Calculations on HfRh4Ga3 (space group P4/mmm, no. 123) with r2SCAN meta-GGA yield a DOS at the Fermi level (SOC included) of 0.36 per eV per atom. Calculations on LaAgZn11 (space group C2/m, no. 12) with r2SCAN meta-GGA yield a lanthanum 5d occupation number per atom of 3.4, a normalized first moment of the occupied La 5d projected density of states about EF of -2.03 eV, a lanthanum 4f occupation number per atom of 0.2, a normalized first moment of the occupied La 4f projected density of states about EF of -1.85 eV, a silver 4d occupation number per atom of 9.8 and a normalized first moment of the occupied Ag 4d projected density of states about EF of -5.58 eV. With SCAN+rVV10, we obtain for a neutral B vacancy in BaGa2B2O7 (space group Cmcm) (24-atom cell) (remark: doubtful: the run may have ended in a false, metastable or unconverged electronic or spin state) a theoretical occupied-unoccupied gap of 0.000 eV. Calculations on Sr2Pd4GaSi3 (space group P-4m2, no. 115) with r2SCAN meta-GGA yield a theoretical energy band gap of 0.00 eV. Calculations on Rh3Pt (space group Pm-3m, no. 221) with r2SCAN meta-GGA yield a compression modulus of 281 GPa. With r2SCAN+rVV10, we obtain for C14H20N6O8S2Zn (space group P-1, no. 2) an electron effective mass me* at 7° from c of 3.3 m_e, an effective mass of electrons (12° from the normal to the a–c plane) of 14 m_e and an electron effective mass at 11° from the a axis of 31 m_e. Calculations on MnCo4Ge6 (space group I-42m, no. 121) with SevenNet-l3i5 (machine-learned potential) yield a heat of formation of -0.19 eV atom⁻¹. Experiment gives CsGdZnSe3 (Cmcm) a volume of 30.14 Å³/atom (153 K, diffraction). Calculations on CsGdZnSe3 (space group Cmcm, no. 63) with r2SCAN+rVV10 yield a mean atomic volume of 30.1 Å^3/atom.